| crystal | symmetry | experiment | functional | remark | result |
|---|---|---|---|---|---|
| CaAu3 | P63/mmc | - | r2SCAN meta-GGA | - | lightness in the CIE L*a*b* color space 87; CIE 1976 a* coordinate -2; CIELAB b* (+ yellow, − blue) 17; C* 17 |
| B2 cesium iodide | - | volume = 47.62 Å³/atom (diffraction) | HSE06+D3 | - | volume per atom 45 Å^3/atom |
| zinc arsenide (Zn6As5) | R-3c, No. 167 | - | HSE06 hybrid DFT | - | calculated E_gap 0.0 eV |
| natrochalcite-type NaNi2Mo2O10H3 | - | - | r2SCAN+U | - | electron band mass 5.80 m_e |
| bismuth copper sulfide (Bi3CuS5) | C2/m, No. 12 | - | r2SCAN + SOC | The undoped crystal's own electrons and holes change the coefficient by 10 μV/K or more up to 10¹⁹ per cm³ at 300 K, up to 10²⁰ at 600 K and up to 10²⁰ at 900 K, and the second set's often at heavier doping and lower temperature too. Those values, of which some even have their sign reversed, hang on the gap, and on giving electrons and holes the same relaxation time. r2SCAN usually makes a gap too narrow. HSE06 gives these bands a gap of 0.38 eV | ratio of electrical conductivity to relaxation time along the highest-conductivity axis at 300 K without doping 0.66 ×10¹⁸ per Ω m s; ratio of electrical conductivity to relaxation time along the highest-conductivity axis at 600 K without doping 4.2 ×10¹⁸ per Ω m s; ratio of electrical conductivity to relaxation time along the highest-conductivity axis at 900 K without doping 9.1 ×10¹⁸ per Ω m s; second-largest eigenvalue of the σ/τ tensor at zero doping and 300 K 0.33 ×10¹⁸ per Ω m s; second-largest eigenvalue of the σ/τ tensor at zero doping and 600 K 2.1 ×10¹⁸ per Ω m s; second-largest eigenvalue of the σ/τ tensor at zero doping and 900 K 4.9 ×10¹⁸ per Ω m s |
| potassium copper vanadium bromide (KCuVBr5) | C2/c, No. 15 | - | r2SCAN+U+rVV10 | - | volume per atom 28 Å^3/atom |
| intermetallic LaCoPb | P4/nmm, No. 129 | - | r2SCAN meta-GGA | - | N(E) within ~0.2 eV of E_F 0.402 states/eV per atom; DOS spin polarization near E_F -27.14 %; maximum spin magnetic moment on a single atom 1.857 μ_B |
| intermetallic Sr6Pd3Au | P21/m, No. 11 | - | r2SCAN meta-GGA | - | volume per atom 34 Å^3/atom |